Calculated properties

calcium rhodium hydride (Ca2Rh2H5) (No. 123); r2SCAN; calculated density 5.19 g/cm3; energy relative to competing phases 8 meV/atom; cohesive energy of the solid 3.61 eV/atom; DOS at EF 0.20 per eV per atom
magnesium indium sulfide (No. 82); r2SCAN; calculated density 3.55 g/cm3; energy relative to competing phases 40 meV/atom; cohesive energy of the solid 3.62 eV/atom [measured: MgIn2S4 (spinel, Fd-3m): density 4.132 g/cm³ (X-ray density)]
K4H3F (Pm-3m); PBEsol; longitudinal wave speed cL in a polycrystal 4.498 km/s; polycrystalline transverse sound velocity 2.690 km/s; Debye temperature ΘD from the average sound velocity 323.9 K
rock-salt CaTe (Fm-3m); r2SCAN; mean atomic volume 32.6 A^3/atom [measured: volume 31.93 Å³/atom (diffraction)]
Mg2Zn intermetallic (No. 15), (001) facet, 5.0 Å thick; LDA (remark: doubtful: it includes the strain energy of another functional's geometry); surface energy γ 0.68 J m⁻²
AlRu intermetallic, film, in (110) orientation,, thickness of about 8 Å, with substitution of the outermost Al by Ti; PBEsol; calculated energy gap 0.00 eV
YCr3Fe9 (Imm2); PBE; unit-cell parameter a 4.677 Å; unit-cell parameter b 8.327 Å; cell parameter along the c axis 8.370 Å
In10Pb3Te3 (P4/mmm); r2SCAN+rVV10; plasma frequency maximized over polarization directions 6.19 eV; range of the plasma energy ħω_p over all directions (highest minus lowest) 4.05 eV
hafnium oxide (No. 29); HSE06@PBE; calculated largest spacing between adjacent energy levels near the Fermi level 6.288 eV; calculated HOMO-LUMO gap 6.288 eV [measured: HfO2 (phase not stated): band gap 5.5 eV (approximate)]
MgZrRh2 (Fm-3m); r2SCAN; calculated density 8.27 g/cm3; energy relative to competing phases -61 meV/atom; cohesive energy of the solid 5.42 eV/atom; DOS at EF 0.23 per eV per atom
cesium silver telluride (Cs3AgTe2) (No. 63); r2SCAN; calculated density 4.50 g/cm3; energy relative to competing phases 39 meV/atom; cohesive energy of the solid 2.55 eV/atom
beryllium-doped GaAs containing 20 mol% GaP, with a dopant concentration of 10^17.23 cm⁻³, after growth in 10^−1 bar of hydrogen at 1000 °C and anion share 0.57 followed by annealing at 550 °C; r2SCAN; acceptor energy level 0.0240 eV; dopant supersaturation -1.51 eV
Na5LiSb2 (P-6m2), gap: HSE06, wavelength: 808, thickness: 500; r2SCAN with independent particles and HSE06's gap, where absorption reaches 1 per μm; photon energy at α = 1 × 10⁴ cm⁻¹ 1.27 eV
B32 LiGa; r2SCAN; mean atomic volume 14.7 A^3/atom [measured: volume 14.67 Å³/atom (diffraction)]
GeP2 (Pbam); r2SCAN; mean atomic volume 22.6 A^3/atom
Lu4N2Se3 (C2/m); rev-vdW-DF2; calculated density 8.35 g/cm3; energy relative to competing phases 47 meV/atom